Calculated properties

Formula & Space group & Case & Method & Remark & Result & experimental value \\
\hline
YHf2TaO8 & P2/c & - & DFT (r2SCAN) & or more & maximum eigenvalue of the hole effective-mass tensor 50 m₀ & - \\
thallium(III) fluoride & Fd$\bar{3}$m & - & DFT (r2SCAN) & - & mass per unit volume 4.47 g/cm³; decomposition energy ΔE$_{d}$ (compound minus competing phases) 65 meV/atom; cohesive energy 3.12 eV atom⁻¹ & TlF3 (orthorhombic, Pnma): density 8.65 g/cm³ \\
tantalum tungsten germanide TaWGe & P3m1 & - & DFT (r2SCAN) & - & lowest optical-branch frequency at the BZ center (negative for an imaginary mode) 87.29 cm^-1 & - \\
intermetallic Tm$_{2}$Hg$_{4}$Cd$_{2}$Zn & C2/m & - & DFT (r2SCAN) & - & mass per unit volume 12.23 g/cm³; decomposition energy ΔE$_{d}$ (compound minus competing phases) 96 meV/atom; total density of states (TDOS) at E$_{F}$ 0.35 per eV per atom & - \\
mercury zinc sulfide Hg$_{2}$Zn$_{3}$S$_{5}$ & Cm & nitrogen on the sulfur site (N$_\text{S}$) (site 2 of 5), sublattice concentration 1/15 & DFT (r2SCAN) & - & unit-cell parameter a 6.696 angstrom; unit cell dimension b 3.865 angstrom; c 16.50 angstrom; ⟨d$_{NN}$⟩ (dopant site, 4-fold coordination) 1.965 angstrom; lattice volume change on a per-atom basis -3.736 % & - \\
gallium bismuthide & - & (110) slab, about 9 Å thick, with arsenic in place of the outermost bismuth & DFT-PBEsol & doubtful: the gap is so narrow that the bands may be crossed or inverted & calculated E$_{gap}$ 0.05 eV & - \\
intermetallic Al$_{2}$NbRu$_{3}$ & P4/mmm & - & DFT-PBE & - & average DOS within approximately ±0.2 eV of the Fermi level 0.399 states/eV per atom & - \\
zirconium silicon selenide & P4/nmm & - & DFT (LDA) & - & enthalpy of formation -1.21 eV atom⁻¹ & - \\
ruthenium iridium boride Ru$_{4}$Ir$_{3}$B$_{3}$ & P6$_{3}$mc & - & DFT (r2SCAN) & - & volume 11.7 Å3/atom & - \\
LiBGeSe4 & I-4 & - & r²SCAN+D3(BJ) & - & effective mass of electrons 0.71 m₀ & - \\
lithium orthovanadate & Pmn2$_{1}$ & - & r²SCAN, static, by perturbation theory & - & d$_{powder}$(ω = 0) 1.51 pm/V; zero-frequency NLO coefficient d for co-polarized fields, maximized over direction 2.16 pm/V & - \\
NaCl-type calcium telluride & - & - & DFT (LDA) & - & polycrystalline shear modulus in the Voigt-Reuss-Hill approximation 27.98 GPa; E$_{Hill}$ 69.45 GPa; C$_{11}$ 105.8 GPa; C$_{12}$ 14.19 GPa; C$_{44}$ 19.88 GPa & - \\
sodium lanthanum tin germanide Na$_{3}$La$_{3}$SnGe$_{2}$ & P$\bar{6}$2m & - & DFT (r2SCAN) & - & calculated E$_{gap}$ 0.00 eV & - \\
titanium manganese platinum antimonide TiMn$_{2}$Pt$_{3}$Sb$_{3}$ & Cc & - & DFT (r2SCAN) & - & magnetic moment 1.00 μ_B/atom & - \\
yttrium nickel antimonide YNiSb & F$\bar{4}$3m & +3% [001] uniaxial strain & DFT-PBEsol & - & lowest optical-branch frequency at the BZ center (negative for an imaginary mode) 154.9 cm^-1; average lattice thermal conductivity at 300 K 8.272 W m-1 K-1; phonon thermal conductivity κ$_{ph}$ in the plane normal to c at 300 K 8.761 W m-1 K-1; κ$_{L}$,c(300 K) 7.293 W m-1 K-1; average lattice thermal conductivity of the isotopically pure crystal at 300 K 8.462 W m-1 K-1 & unstrained YNiSb (F-43m): thermal conductivity 2.3 W/(m K) (300 K, lattice part) \\
CsCl-type ScRu & - & - & DFT (r2SCAN) & - & average DOS within approximately ±0.2 eV of the Fermi level 0.793 states/eV per atom; average v$_{F}$ 5.914 10⁵ m/s; isotropically averaged Drude plasma energy 7.603 eV; orientationally averaged ρλ figure of merit 6.505 10⁻¹⁶ Ω m² & - \\
α-sodium metavanadate & - & - & DFT-PBE & - & calculated E$_{gap}$ 3.28 eV & band gap 3.1 eV (powder, 295 K, diffuse reflectance) \\
half-Heusler YNiBi & F$\bar{4}$3m & - & hybrid DFT (HSE06) & - & calculated min. direct gap 1.440 eV & - \\
cesium molybdenum rhenium oxide Cs$_{9}$Mo$_{6}$Re$_{5}$O$_{40}$ & P1 & nonmagnetic calculation & DFT (r2SCAN) & - & volume 20.8 Å3/atom & - \\
cobalt diphosphide & P2$_{1}$/c & - & r²SCAN, of the electrons alone, at long wavelengths & - & index of refraction (n) 4.598; birefringence magnitude 0.216 & - \\
La$_{2}$C$_{2}$I & C2/c & - & DFT (r2SCAN) & - & magnetic moment 0.00 μ_B/atom & - \\
HfTi2N3 & P-3m1 & neutral B interstitial, 24-atom cell & DFT-PBE & - & average DOS within approximately ±0.4 eV of the Fermi level 0.381 states/eV per atom & - \\
lithium cobalt silicate & I$\bar{4}$ & double counting: following, kelvin: 600 & PBEsol+DMFT at 600 K, paramagnetic & - & largest persistent on-site moment along one axis in the paramagnetic DMFT solution 2.9 μ_B; largest single-axis instantaneous local moment from dynamical mean-field theory 2.89 μ_B & - \\
strontium tantalum vanadium oxide SrTa$_{2}$V$_{2}$O$_{11}$ & Cm & - & DFT (r2SCAN) & - & magnetic moment 0.00 μ_B/atom & - \\
magnesium zinc oxide MgZnO$_{2}$ & P3m1 & +2% biaxial strain parallel to (0001) & HSE06@PBE & - & calculated E$_{gap}$ 3.57 eV & Mg0.5Zn0.5O (alloy): band gap 4.5 eV (film, metastable solid solution) \\
K2TaO3(OH) & Cm & - & DFT (r2SCAN) & - & mass per unit volume 5.04 g/cm³; cohesive energy 5.28 eV atom⁻¹ & - \\
hafnium nickel silicide HfNiSi & F$\bar{4}$3m & - & SCAN & - & calculated E$_{gap}$ 0.91 eV & - \\
magnesium indium aluminum sulfide Mg$_{2}$InAlS$_{4}$ & I$\bar{4}$2m & - & DFT (r2SCAN) & - & calculated smallest valence-to-conduction band separation at the same k-point 2.27 eV & - \\
lanthanum oxytelluride & I4/mmm & - & r²SCAN, from the elastic constants & - & polycrystalline P-wave velocity V$_{P}$ 4.31 km/s; v$_{t}$ (polycrystal) 2.35 km/s; Debye temperature (T$_{D}$) derived from the elastic tensor 271 K & - \\
potassium bismuth titanium oxide KBiTi$_{2}$O$_{6}$ & Amm2 & - & hybrid DFT (HSE06) & - & calculated smallest valence-to-conduction band separation at the same k-point 4.41 eV & K0.5Bi0.5TiO3 (alloy, P4mm): optical gap 3.01 eV (ceramic, direct-gap Tauc plot, UV-visible Tauc plot) \\
sodium iron fluoride Na$_{2}$Fe$_{2}$F$_{13}$ & P$\bar{1}$ & - & DFT (r2SCAN) & - & mass per unit volume 3.01 g/cm³; decomposition energy ΔE$_{d}$ (compound minus competing phases) -57 meV/atom; cohesive energy 3.49 eV atom⁻¹ & - \\
intermetallic Li$_{3}$Pd & Fm$\bar{3}$m & - & DFT (r2SCAN) & - & mass per unit volume 3.65 g/cm³; decomposition energy ΔE$_{d}$ (compound minus competing phases) 6 meV/atom; cohesive energy 2.47 eV atom⁻¹; total density of states (TDOS) at E$_{F}$ 0.25 per eV per atom & - \\